delafossite CuInO2 (No. 166); PBE+U (remark: doubtful: the gap is so narrow that the bands may be inverted); me* 0.39 m_0
rhombohedral TiNb2B6 (No. 166); PET-OMAD-S (machine-learned potential); bulk modulus 237 GPa
trigonal CaMg2I3Br3 (No. 157); r2SCAN+rVV10; heat of formation -1.64 eV per atom
Zr2NiAs2 (P63/mmc); r2SCAN+rVV10; D_calc 7.48 g/cm³; decomposition energy (negative if stable) -31 meV/atom; E_coh per atom 5.76 eV per atom; density of states at the Fermi level 0.16 per eV per atom
hexagonal Be (No. 194), ε_[0001] = +1.2%, uniaxial; PBEsol (remark: doubtful); electron-phonon resistivity at 300 K 3.6 μΩ cm; vs lab value: unstrained Be (P63/mmc): resistivity 4 μΩ cm (298 K, conductivity)
Sn3GeSi2N8 (Pm), -0.8% biaxial strain in the (010) plane; PBE+D3(BJ); energy difference ΔE with respect to the unstrained lattice 1.543 meV/atom; direction-averaged in-plane stress σip (positive for tension) -2.322 GPa
hcp Tc (No. 194); AM05; mean density of states in a window of roughly ±0.2 eV centred on EF 1.028 states/eV per atom; average vF 5.282 10⁵ m/s
hexagonal HfVNb2N4 (No. 187); PBEsol; D_calc 9.616 g/cm³; mean NN distance 2.154 Å; lattice parameter a 2.953 Å; c 10.78 Å; average nearest-neighbor distance at the 6-coordinate V site 2.111 Å
B1 NaBr, (110) plane strained biaxially by -1%; PBEsol; hole effective mass (harmonic mean over directions) 1.027 m_0; energy difference ΔE with respect to the unstrained lattice 0.688 meV/atom; direction-averaged in-plane stress σip (positive for tension) -0.418 GPa
rhombohedral DyLuS3 (No. 146); PBE-1/2 (remark: 4f levels left out); band gap Eg calculated with the PBE-1/2 method 3.78 eV
Lu2MgS4 (Fd-3m); r2SCAN; volume per atom 23.5 Å³ per atom; vs lab value: volume 23.44 Å³/atom (diffraction)
rocksalt TbSe (No. 225); PBEsol; fully quasi-harmonic average linear thermal expansivity at 300 K using the PBEsol functional 13.3 ×10⁻⁶ K⁻¹; proportion of the expansion from γ > 0 modes offset by γ < 0 modes at 300 K in PBEsol 0.0 %
monoclinic KBr2(ClO2) (No. 5); r2SCAN; D_calc 2.58 g/cm³; decomposition energy (negative if stable) 273 meV/atom; E_coh per atom 2.23 eV per atom
La17Sc15O48 (P-1); r2SCAN; volume per atom 13.6 Å³ per atom
cubic CdNi3O4 (No. 221), ε_[111] = +1%, uniaxial; r2SCAN (remark: doubtful); largest local magnetic moment (spin contribution) 1.701 μB
trigonal ordered Sn0.25Si0.75 (No. 156), (0001) plane strained biaxially by -2%; PBEsol; stiffness matrix element C44 34.27 GPa; energy difference ΔE with respect to the unstrained lattice 10.47 meV/atom; direction-averaged in-plane stress σip (positive for tension) -3.712 GPa; Voigt-Reuss-Hill Poisson ratio ν_VRH 0.302; vL (polycrystal) 6.002 km/s; isotropic aggregate VS 3.195 km/s
monoclinic CsZnSb2 (No. 14); HSE06; computed Eg 1.33 eV
cubic CaYIr4 (No. 216); PBEsol with the coupling to phonons; electronic specific heat coefficient γ 32.64 mJ/(mol K²)
cubic ZrTaIr6 (No. 225); r2SCAN; D_calc 19.58 g/cm³; decomposition energy (negative if stable) -9 meV/atom; E_coh per atom 7.83 eV per atom; density of states at the Fermi level 0.47 per eV per atom
rhombohedral C (No. 166), -3% biaxial strain parallel to (0001), zero out-of-plane strain; GFN1-xTB (tight binding); computed Eg 0.00 eV; vs lab value: unstrained C (diamond, Fd-3m): band gap 5.33 eV (indirect)
Lu2VPO8 (I-4m2); PBEsol; D_calc 6.400 g/cm³; mean NN distance 1.733 Å; lattice parameter a 6.919 Å; c 6.068 Å; average nearest-neighbor distance around P (CN = 4) 1.554 Å; average nearest-neighbor distance around V (CN = 4) 1.703 Å
rhombohedral LiScS2 (No. 166); r2SCAN+rVV10; D_calc 2.72 g/cm³; decomposition energy (negative if stable) -90 meV/atom; E_coh per atom 5.04 eV per atom
zincblende AlP (No. 216); GW (G0W0@PBE); computed Eg 2.33 eV; vs lab value: band gap 2.45 eV (300 K, indirect absorption edge)
rhombohedral Li2SrZnN2 (No. 166); r2SCAN; magnetic moment per atom 0.00 μB/atom